Simulation summary

- monoclinic hafnium(IV) oxide [P21/c]: r²SCAN bulk modulus 207 GPa; vs experimental value: bulk modulus 195 GPa (X-ray diffraction under pressure)
- K2USnO6 (potassium uranium tin oxide) [Fm-3m]: r²SCAN electron density of states mass 47 m_e, effective density of conduction states at 300 K 8e+21 per cm³, distance to the next conduction band 0.67 eV, hole mass 4.7 m_e, hole density of states mass 17 m_e, effective density of valence states at 300 K 1.8e+21 per cm³
- Rb4HfTe4 [I-42m], (110) surface, 10.5 Å film: N12 surface electron affinity 1.7 eV
- Sr-Ca-Zn-Sn compound SrCaZn2Sn2 [P-3m1]: r²SCAN field gradient Vzz (Sr) -0.02 ×10²¹ V/m², field gradient Vzz (Ca) 0.12 ×10²¹ V/m², field gradient's asymmetry (Ca) 0.00, quadrupole coupling size (Ca) 0.121 MHz, highest NQR line (Ca) 0.026 MHz, field gradient Vzz (Zn) 9.78 ×10²¹ V/m²
- CsTcHCl6 [Cm]: HSE theoretical least direct gap 3.06 eV
- Ta-Mn-Fe compound Ta3MnFe2 [Cmmm]: r2SCAN + SOC magnetic anisotropy constant 1.96 MJ/m³, magnetic anisotropy energy 0.52 meV per magnetic atom, magnetic anisotropy field 18 T, magnetic hardness parameter 5.88, bound on the energy product 14 kJ/m³, spin magnetisation 0.27 T
- Ba3Sn2As4 (barium tin arsenide) [P21/c]: r2SCAN+rVV10 electron effective mass 0.67 electron masses
- TaNbSe3 [P21/m], disordered solid solution: r²SCAN mixing energy -9.4 meV/atom, interaction parameter -0.094 eV per shared site, density 8.22 g/cm³, volume above Vegard's law 0.6 %